Simulation summary

r²SCAN fit to orders, Monte Carlo predicts that Ag2Fe2SeS3 (P21) (transition: Néel) has a Néel temperature by the fit to orders of 937 K.
GGA-PBEsol predicts that Ti2AlN (P63/mmc) (at 10 GPa) has a density of states within about 0.2 eV of the Fermi level of 0.436 states/eV per atom.
HSE06 predicts that SrCu2(BO3)2 (I-42m) has a calculated band gap of 3.84 eV.
GGA-PBEsol predicts that Ca3CdHg2 (P-3m1) has a density of 6.724 g/cm³, a mean distance to the nearest neighbour of 3.204 Å, a lattice constant a of 5.284 Å, a lattice constant c of 6.474 Å, a mean distance from Hg to its 8 nearest neighbours of 3.230 Å and a mean distance from Cd to its 8 nearest neighbours of 3.251 Å.
Experimentally, unstrained Ta (Im-3m) has a band gap of 0 eV (a metal, no gap). r²SCAN gives alpha-Ta (+2% equibiaxial strain in (001)) a calculated band gap of 0.00 eV.
Measurements on CaO (Fm-3m) find a volume of 13.92 Å³/atom (300 K, diffraction). revTPSS gives rock-salt CaO (Fm-3m) a volume of 14.1 Å³ per atom.
r²SCAN gives BaPbP2S6 (Pc) a net moment of 0.00 μB per atom.
r²SCAN+rVV10 predicts that AcAuSn (P63mc) has a bulk modulus of 73 GPa.
anisotropic Eliashberg theory in PBEsol gives Zr2AsP (R-3m) a superconducting temperature by anisotropic Eliashberg theory of 1.0 K.
HSE06 predicts that BaZrF6 (Fm-3m) has a net moment of 0.00 μB per atom.
LDA predicts that rock-salt RbF (Fm-3m) (external pressure of 1 GPa) has a hole mass (harmonic mean over directions) of 2.101 m_e.
r²SCAN predicts that spinel HgAl2S4 has a mean electron mass of 0.16 electron masses.